First-principles data

Tl2Se3(PF6)2 [P1] by HSE06 with spin-orbit coupling → band gap with spin-orbit coupling in HSE06 2.38 eV, spin splitting at the valence edge in HSE06 247 meV, share of the valence edge's spins on one axis in HSE06 100 %, spin splitting at the conduction edge in HSE06 11 meV, Rashba coefficient of the conduction edge in HSE06 0.37 eV Å
defect chalcopyrite CdIn2Te4 by HSE06 with spin-orbit coupling → band gap with spin-orbit coupling in HSE06 1.40 eV, split-off energy of the valence edge in HSE06 0.912 eV, spin splitting at the valence edge in HSE06 1 meV, Rashba coefficient of the valence edge in HSE06 0.17 eV Å, spin splitting at the conduction edge in HSE06 1 meV, Rashba coefficient of the conduction edge in HSE06 0.20 eV Å [experimental value: band gap = 1.27 eV (optical absorption)]
Rb2PtAs2 [Cmcm] by HSE06 with spin-orbit coupling → band gap with spin-orbit coupling in HSE06 1.16 eV, spin splitting at the valence edge in HSE06 0.000 meV, Rashba coefficient of the valence edge in HSE06 0.00 eV Å, spin splitting at the conduction edge in HSE06 0.000 meV, Rashba coefficient of the conduction edge in HSE06 0.00 eV Å, valley splitting of the valence edge in HSE06 0.000 meV
CsGeI3 [R3m] by HSE06 with spin-orbit coupling → band gap with spin-orbit coupling in HSE06 0.90 eV, spin splitting at the valence edge in HSE06 4 meV, Rashba coefficient of the valence edge in HSE06 0.39 eV Å, share of the valence edge's spins on one axis in HSE06 50 %, overall share of the valence edge's spins on one axis in HSE06 50 %, split-off energy of the conduction edge in HSE06 0.176 eV [experimental value: band gap = 1.6 eV]
Tl2CdAs2Te5 [R3m] by HSE06 with spin-orbit coupling → band gap with spin-orbit coupling in HSE06 0.32 eV, spin splitting at the valence edge in HSE06 102 meV, spin splitting at the conduction edge in HSE06 21 meV, Rashba coefficient of the conduction edge in HSE06 0.96 eV Å, share of the conduction edge's spins on one axis in HSE06 50 %, overall share of the conduction edge's spins on one axis in HSE06 50 %
AuGaTe2 [I-42d] by HSE06 with spin-orbit coupling → band gap with spin-orbit coupling in HSE06 0.13 eV, spin splitting at the valence edge in HSE06 2 meV, Rashba coefficient of the valence edge in HSE06 0.50 eV Å, share of the valence edge's spins on one axis in HSE06 51 %, overall share of the valence edge's spins on one axis in HSE06 51 %, spin splitting at the conduction edge in HSE06 16 meV